First-principles data

Q: What does HSE06@PBE give for In3GaP4 (P-43m)?
A: The calculated bandgap is 1.6 eV.
Experiment gives In0.75Ga0.25P (P63mc) a band gap of 1.6 eV (nanostructure, 10 K, photoluminescence assigned to band-to-band emission).

Task: estimate the r²SCAN+rVV10 result for ZnBe3I4Br4 (C2, No. 5).
Answer: mh* along the heaviest direction 9.95 m_0, vertical energy spacing from the valence band edge to the next band below 0.10 eV, minimum interband spacing to the next-higher band over near-edge electron states 1.01 eV, closest approach in energy of the top valence band to the next lower band around the VBM 0.00 eV, splitting between the spin-up and spin-down conduction band minima 0.00 eV and absolute VBM offset between spin channels 0.00 eV

Task: estimate the DFT-r2SCAN result for ThBe2Ge2 (P4/nmm, No. 129).
Answer: density ρ 8.02 g/cm^3, cohesive energy Ec 4.56 eV atom⁻¹ and D(EF) 0.43 per eV per atom

Q: What does r²SCAN+rVV10 give for TlZnMoO4(OH) (Pnma, No. 62) (non-spin-polarized)?
A: The density ρ is 6.19 g/cm^3 and the cohesive energy Ec is 4.66 eV atom⁻¹.

Q: What does DFT-r2SCAN give for BiCuO2 (P21/m, No. 11)?
A: The enthalpy of formation is -1.0 eV atom⁻¹.

Q: What does r²SCAN+rVV10 give for LuAuTe2 (P3m1)?
A: The magnetic moment is 0.0 Bohr magnetons per atom.

Task: estimate the r²SCAN+D4 result for ThGeTe (I4/mmm, No. 139).
Answer: width of the transparency window above the lowest plasmon 0.00 eV, width of the spectral range with hyperbolic behavior 0.65 eV, CIELAB chroma C*ab 9, L* colour parameter 69, a* -2 and colour coordinate b* -9

Task: estimate the DFT-HSE06 result for CsGaO2 (Pbca, No. 61).
Answer: calculated bandgap 5.0 eV

Q: What does DFT-HSE06 give for OsVO4 (I41md, No. 109)?
A: The calculated minimum direct energy gap is 1.70 eV.

Task: estimate the DFT-r2SCAN result for brownmillerite Sr2MnGaO5.
Answer: density ρ 5.27 g/cm^3, energy relative to competing phases -2 meV atom⁻¹ and cohesive energy Ec 5.27 eV atom⁻¹

Task: estimate the DFT-PBE result for K4H3Br (Pm-3m, No. 221).
Answer: enthalpy of formation -0.5 eV atom⁻¹

Task: estimate the rev-vdW-DF2 result for Ge2STe (R3m, No. 160) (+0.5% isotropic strain within the (0001) plane).
Answer: a-axis lattice constant 4.024 Å, unit cell dimension c 20.42 Å, density ρ 5.305 g/cm^3, mean distance to the closest neighbouring atom 2.704 Å, shortest bond length from Ge to its first coordination sphere 2.603 Å and first-shell Ge bond distance (max.) 2.997 Å

Q: What does DFT-PBEsol give for CrB-type NiB (at 6 GPa)?
A: The bulk resistivity at room temperature is 9 μΩ cm.
Experiment gives NiB (Cmcm) at ambient pressure a resistivity of 50 μΩ cm (295 K).

Task: estimate the DFT-PBE result for Li2Tl (Cmcm, No. 63).
Answer: density ρ 6.21 g/cm^3, energy relative to competing phases -5 meV atom⁻¹, cohesive energy Ec 1.98 eV atom⁻¹ and D(EF) 0.29 per eV per atom

Task: estimate the r²SCAN+D3(BJ) result for HgCdSSe (P3m1, No. 156).
Answer: reciprocal of the direction-averaged inverse hole effective mass 0.130 m_0

Q: What does DFT-PBEsol give for NaTiF5 (Immm) (remark: without LO-TO splitting)?
A: The highest phonon wavenumber at q = 0 (without LO–TO splitting) is 634 cm-1.